Computed values

Q: What does r²SCAN+rVV10 give for TbSeBr (Pmmn) (remark: 4f levels left out)?
A: The hull distance is 8 meV per atom and the crystallographic density Dx is 5.72 g/cm3.

Task: estimate the revTPSS result for ilmenite-type ZnTiO3 (R-3) (+1% uniaxial strain along [0001]).
Answer: electron effective mass 2.73 m_e

Q: What does r²SCAN give for Cu3Sn4 (R-3m)?
A: The unscreened free-electron (Drude) plasma energy is 7.36 eV, the lowest principal unscreened plasma frequency is 7.03 eV, the lowest plasmon frequency is 14.00 eV, the −Re(ε)/Im(ε) at a wavelength of 633 nm is 1.0, the solar absorptance αs (opaque) is 21 % and the visible transmittance T_vis at a film thickness of 10 nm is 16 %.

Q: What does r²SCAN give for the O–Re complex (O_S–Re_W) in 2H-WS2?
A: The E(d = 3.96 Å) − E(nearest pair) for q = +1 (lowest found) is -0.22 eV, the E(d = 4.6 Å) − E(nearest pair) for q = +1 (lowest found) is -0.25 eV and the E(d = 5.06 Å) − E(nearest pair) for q = +1 (lowest found) is -0.23 eV.

Task: estimate the r²SCAN result for ErSnGe (Cmcm).
Answer: ⟨q_Bader⟩(Er) 1.52 e, ⟨q_Bader⟩(Sn) -0.50 e and ⟨q_Bader⟩(Ge) -1.02 e

Task: estimate the r²SCAN+U result for BaSmCuO2(BO3) (P4bm).
Answer: M_tot (excl. 4f) 0.00 μB per formula unit

Q: What does r²SCAN + SOC give for p-type transport in ordered Hf0.875Ti0.125O2 (P-1)?
A: The Seebeck coefficient α for a doping density of 1e+18/cm³ at 600 K is 743 μV K⁻¹, the Seebeck coefficient α for a doping density of 1e+19/cm³ at 600 K is 544 μV K⁻¹, the Seebeck coefficient α for a doping density of 1e+20/cm³ at 600 K is 346 μV K⁻¹ and the Seebeck coefficient α for a doping density of 1e+21/cm³ at 600 K is 147 μV K⁻¹.

Task: estimate the HSE06 + SOC result for p-type transport in ordered Ga0.5Al0.5Sb (R3m).
Answer: max. power factor/τ (Seebeck magnitude ≥ 100 μV/K, T = 600 K) 15 ×10¹⁰ W/(m K² s) and max. power factor/τ (Seebeck magnitude ≥ 100 μV/K, T = 900 K) 31 ×10¹⁰ W/(m K² s)

Task: estimate the r²SCAN result for MnFe6Si (Cmmm).
Answer: ⟨q_Bader⟩(Mn) 0.43 e, ⟨q_Bader⟩(Fe) -0.02 e and ⟨q_Bader⟩(Si) -0.32 e

Q: What does r²SCAN+U shifted to the HSE06 gap give for TlAcFe2O6 (Imm2)?
A: The n(0) is 2.42, the ion-clamped dielectric constant is 5.85, the 589 nm refractive index is 2.63, the Δn (long-wavelength limit) is 0.090, the 589 nm birefringence is 0.089 and the direct absorption onset at α = 1 μm⁻¹ is 2.45 eV.

Task: estimate the r²SCAN with HSE06 band edges result for F on O's site in Na2Ba2UO2S4 (P-1).
Answer: emission bandwidth at 300 K for electron capture by a center of charge +1 0.46 eV

Q: What does r²SCAN give for TiAgAu (P4/nmm)?
A: The electronic density of states N(EF) with SO coupling is 0.45 per eV per atom.

Task: estimate the r²SCAN+rVV10 result for Fm-3m K2S(110) on a Fm-3m RbI(110) substrate.
Answer: separation work 0.449 J/m^2, minimum interfacial distance 3.09 Å and interfacial dipole energy 0.109 eV

In the lab, SrAl2O4 (P63) shows a volume of 13.96 Å³/atom (diffraction).
Task: estimate the r²SCAN result for SrAl2O4 (P63).
Answer: atomic volume 13.7 Å^3/atom

Q: What does r²SCAN+rVV10 give for Fm-3m Rh(110) on a Pm-3n V3Si(110) substrate?
A: The separation work is 6.85 J/m^2, the minimum interfacial distance is 2.31 Å and the contact potential difference Φ(film) − Φ(substrate) is 0.65 eV.

Q: What does r²SCAN give for Ni2Rh4Pt3 (C2/m)?
A: The atomic volume is 13.8 Å^3/atom.

Task: estimate the r²SCAN+rVV10 result for the (31-1) face of Ba2Cu2HfSe5 (C2/m) (terminated by Cu over Ba, from the bulk band edges).
Answer: surface EA 3.56 eV

Task: estimate the r²SCAN result for Cs2PdAs2 (Cmcm).
Answer: highest principal lattice thermal conductivity (LTC) at 300 K from an r2SCAN phonon BTE calculation 0.85 W/m·K

Task: estimate the r²SCAN result for Li2PO2N (Cmc21).
Answer: principal component of the electric field gradient at the oxygen site 8.58 ×10²¹ V/m², O-site field-gradient asymmetry parameter 0.03, O quadrupolar coupling constant CQ (absolute value) 5.31 MHz, max. NQR freq. (O) 1.59 MHz, principal component of the electric field gradient at the nitrogen site 5.76 ×10²¹ V/m² and N-site field-gradient asymmetry parameter 0.58

Task: estimate the HSE result for the Sn–Sn complex (Sn_Si–Sn_Si) in quartz (SiO2) (P3_221).
Answer: Eb for neutral defects (> 0 is attractive) -0.19 eV

Task: estimate the r²SCAN result for CuTiRuO6 (Cmmm).
Answer: atomic volume 10.2 Å^3/atom

Task: estimate the r²SCAN result for Au5In4Ge (P1).
Answer: elastic constant C45 -0.3 GPa, elastic constant C46 -3.5 GPa and elastic constant C56 3.2 GPa

Task: estimate the r²SCAN result for ScHfRuZn (P4mm).
Answer: n(Sc 3d) per atom summed over filled states 1.9, normalized first moment of the occupied Sc 3d projected density of states about EF -1.92 eV, n(Hf 5d) per atom summed over filled states 3.2, normalized first moment of the occupied Hf 5d projected density of states about EF -2.48 eV, n(Ru 4d) per atom summed over filled states 7.4 and normalized first moment of the occupied Ru 4d projected density of states about EF -2.55 eV

Q: What does r²SCAN give for Y5Ge2O12 (C2/m)?
A: The theoretical E_gap is 0.00 eV.